antifluorite magnesium silicide, boron-on-silicon substitution, in the growth that favours it most by r2SCAN with HSE06 band edges → formation energy with Fermi level at valence band top (charge -1) 1.69 eV
orthorhombic Y12Cu5In in #71 by r2SCAN → permittivity at 633 nm (ε1) -6.4, permittivity at 633 nm (ε2) 16
orthorhombic Mg5Ga3 in #65 by r2SCAN → reflectance (450 nm) 80 %, reflectance (550 nm) 80 %, reflectance (633 nm) 77 %, reflectance (650 nm) 77 %
monoclinic Ag2Zn8Ga in #12 by r2SCAN → resistivity times mean free path along worst axis 12.3 ×10⁻¹⁶ Ω m²
BaNd2ZnS5 in I4/mcm by r2SCAN → vibrational free energy (50 K) 31 meV/atom, vibrational free energy (100 K) 26 meV/atom, vibrational free energy (200 K) 6 meV/atom, vibrational free energy (298 K) -25 meV/atom, vibrational free energy (600 K) -164 meV/atom, vibrational free energy (1000 K) -406 meV/atom
orthorhombic La3GaO6 in #36, zirconium-on-lanthanum substitution, site 4a at 0 0.11 0 by r2SCAN with HSE06 band edges → transition level above valence band (+1/-1) 4.15 eV, transition level below conduction band (+1/-1) 1.33 eV
orthorhombic ordered Ga0.75Al0.25P0.5Sb0.5 in #25, mercury-on-gallium substitution (site 2 of 3), 16.7% Hg by GAM → theoretical gap between filled and empty levels 0.000 eV
B-vanadium pentoxide in #15, bismuth-on-vanadium substitution, 1 in 8 by optB86b-vdW → theoretical widest gap near the Fermi level 1.329 eV, theoretical gap between filled and empty levels 1.329 eV [lab value: undoped V2O5 (orthorhombic layered (Pmmn)): optical gap 2.38 eV (optical reflectance)]